According to r2SCAN, CrVO4-type indium phosphate (InPO4) has a Cv (T = 50 K) of 15.0 J/(mol K), a Cv (T = 100 K) of 40.2 J/(mol K), a Cv (T = 200 K) of 76.8 J/(mol K), a Cv (T = 298 K) of 98.4 J/(mol K), a Cv (T = 600 K) of 129.6 J/(mol K) and a Cv (T = 1000 K) of 141.6 J/(mol K). At the r2SCAN level, tetragonal CdZnSi2As4 (space group I-4) shows a Cv (T = 50 K) of 54.4 J/(mol K), a Cv (T = 100 K) of 109.6 J/(mol K), a Cv (T = 200 K) of 162.4 J/(mol K), a Cv (T = 298 K) of 180.8 J/(mol K), a Cv (T = 600 K) of 194.4 J/(mol K) and a Cv (T = 1000 K) of 197.6 J/(mol K). At the r2SCAN level, Pd6Cu5Bi (space group Cmmm) shows an energy above the convex hull of 12 meV per atom, a cohesive energy (E_coh) of 4.01 eV atom⁻¹, a DOS at EF of 0.31 per eV per atom, a band value of the electronic specific heat coefficient of 8.6 mJ/(mol K²), a density ρ of 11.27 g/cc and an E_form (SOC) of -0.129 eV atom⁻¹. At the r2SCAN level, tetragonal SrZn2Sn2 intermetallic (space group P4/nmm) shows an energy above the convex hull of 0.0 meV per atom, a cohesive energy (E_coh) of 2.65 eV atom⁻¹, a DOS at EF of 0.21 per eV per atom, a band value of the electronic specific heat coefficient of 2.50 mJ/(mol K²), a density ρ of 6.22 g/cc and an E_form (SOC) of -0.400 eV atom⁻¹. At the r2SCAN, harmonic, at constant volume level, tetragonal AcAgOS (space group P4/nmm) (element: Ag) shows a lattice specific heat at 298 K in the harmonic approximation (r2SCAN) of 91.2 J/(mol K). According to r2SCAN, orthorhombic La2Mn3Sn5 intermetallic (space group Ibam) has an energy above the convex hull of 71 meV per atom, a cohesive energy (E_coh) of 3.79 eV atom⁻¹, a DOS at EF of 0.51 per eV per atom, a band value of the electronic specific heat coefficient of 11.9 mJ/(mol K²), a density ρ of 7.08 g/cc and an E_form (SOC) of -0.409 eV atom⁻¹. At the r2SCAN+rVV10 level, demicheleite-(Cl) (bismuth sulfochloride) (BiSCl) shows an entropy of lattice vibrations at 50 K of 20.1 J/(mol K), an entropy of lattice vibrations at 100 K of 47.4 J/(mol K), an entropy of lattice vibrations at 200 K of 88.2 J/(mol K), an entropy of lattice vibrations at 298 K of 115.8 J/(mol K), an entropy of lattice vibrations at 600 K of 166.5 J/(mol K) and an entropy of lattice vibrations at 1000 K of 204.3 J/(mol K). Measurements on BiSCl (Pnma) find a standard entropy of 126.8 J/(mol K) (298 K, from decomposition pressure functions). At the r2SCAN+rVV10 level, a-B0.44Si0.39Ge0.17O1.78 (remark: a learned potential made the glass; the cells have voids) shows a vibrational entropy S_vib at 300 K of 1.80 k_B per atom and a zero-point energy per atom of 111 meV per atom. At the r2SCAN level, zinc-blende cadmium telluride (CdTe) (at 1 GPa) shows a Grüneisen parameter at 300 K of 0.492, a constant-pressure heat capacity at 300 K of 48.74 J/(mol K) and a S_298.15 of 94.60 J/(mol K). Measurements on CdTe (F-43m) at ambient pressure find a Grüneisen parameter of 0.52 (high-temperature value, thermal expansion), a heat capacity of 50.4 J/(mol K) (300 K) and a standard entropy of 23 cal/(mol K) (300 K). At the PBEsol+DMFT level, tetragonal Ni2AgPb intermetallic (space group I4/mmm) shows a Sommerfeld constant of 7.276 mJ/(mol K²). According to r2SCAN, orthorhombic barium platinum silicide BaPtSi2 (space group Cmcm) has an energy above the convex hull of 87 meV per atom, a cohesive energy (E_coh) of 5.00 eV atom⁻¹, a DOS at EF of 0.50 per eV per atom, a band value of the electronic specific heat coefficient of 4.72 mJ/(mol K²), a density ρ of 7.41 g/cc and an E_form (SOC) of -0.726 eV atom⁻¹. According to r2SCAN, monoclinic Sr5Ga2Sn5 intermetallic (space group C2/m) has an energy above the convex hull of 95 meV per atom, a cohesive energy (E_coh) of 3.20 eV atom⁻¹, a DOS at EF of 0.42 per eV per atom, a band value of the electronic specific heat coefficient of 11.9 mJ/(mol K²), a density ρ of 5.02 g/cc and an E_form (SOC) of -0.623 eV atom⁻¹. At the PBEsol+DMFT level, monoclinic tin molybdenum sulfide SnMoS4 (space group Cm) (+1.5% biaxial strain in the (100) plane) shows a Sommerfeld constant of 4.632 mJ/(mol K²). At the PBEsol+DMFT level, NbTe4 (space group P4/mcc) (-0.75% biaxial strain in the (100) plane) shows a Sommerfeld constant of 3.245 mJ/(mol K²). At the r2SCAN level, tetragonal yttrium iridium copper carbide Y2IrCuC (space group P4/mmm) shows an energy above the convex hull of 44 meV per atom, a cohesive energy (E_coh) of 5.90 eV atom⁻¹, a DOS at EF of 0.29 per eV per atom, a band value of the electronic specific heat coefficient of 3.40 mJ/(mol K²), a density ρ of 7.89 g/cc and an E_form (SOC) of -0.528 eV atom⁻¹. According to r2SCAN+rVV10, amorphous Ge29Se71 (remark: a learned potential made the glass) has a vibrational entropy S_vib at 300 K of 4.81 k_B per atom and a zero-point energy per atom of 28.8 meV per atom. According to r2SCAN, tetragonal Ti5RuPd4 intermetallic (space group P4/mmm) has an energy above the convex hull of 45 meV per atom, a cohesive energy (E_coh) of 5.18 eV atom⁻¹, a DOS at EF of 0.79 per eV per atom, a band value of the electronic specific heat coefficient of 18.7 mJ/(mol K²) and a density ρ of 8.23 g/cc. At the PBEsol+DMFT level, tetragonal MgNi2Al intermetallic (space group P4/mmm) shows a Sommerfeld constant of 5.324 mJ/(mol K²). According to r2SCAN, Sc3Fe4Ge4 (space group Immm) has an energy above the convex hull of 27 meV per atom, a cohesive energy (E_coh) of 4.70 eV atom⁻¹, a DOS at EF of 0.67 per eV per atom, a band value of the electronic specific heat coefficient of 17.3 mJ/(mol K²) and a density ρ of 6.16 g/cc. At the PBEsol+DMFT level, rhombohedral Ni3Zn3Ga intermetallic (space group R-3m) shows a Sommerfeld constant of 6.167 mJ/(mol K²). At the r2SCAN level, tetragonal tantalum iron boride Ta2FeB2 (space group P4/mbm) shows an entropy of lattice vibrations at 50 K of 4.5 J/(mol K), an entropy of lattice vibrations at 100 K of 24.0 J/(mol K), an entropy of lattice vibrations at 200 K of 66.0 J/(mol K), an entropy of lattice vibrations at 298 K of 101.5 J/(mol K), an entropy of lattice vibrations at 600 K of 176.5 J/(mol K) and an entropy of lattice vibrations at 1000 K of 237.5 J/(mol K). At the r2SCAN level, orthorhombic tantalum tin antimonide TaSnSb (space group Fddd) shows an energy above the convex hull of 55 meV per atom, a cohesive energy (E_coh) of 4.67 eV atom⁻¹, a DOS at EF of 0.40 per eV per atom, a band value of the electronic specific heat coefficient of 2.85 mJ/(mol K²), a density ρ of 10.57 g/cc and an E_form (SOC) of -0.077 eV atom⁻¹. According to PBEsol+DMFT, TiCu2Al (space group P4/mmm) has a Sommerfeld constant of 11.776 mJ/(mol K²). At the r2SCAN level, tetragonal calcium scandium platinum germanide Ca2ScPt4Ge3 (space group P-4m2) shows an energy above the convex hull of 58 meV per atom, a cohesive energy (E_coh) of 5.21 eV atom⁻¹, a DOS at EF of 0.56 per eV per atom, a band value of the electronic specific heat coefficient of 13.3 mJ/(mol K²), a density ρ of 9.74 g/cc and an E_form (SOC) of -0.941 eV atom⁻¹.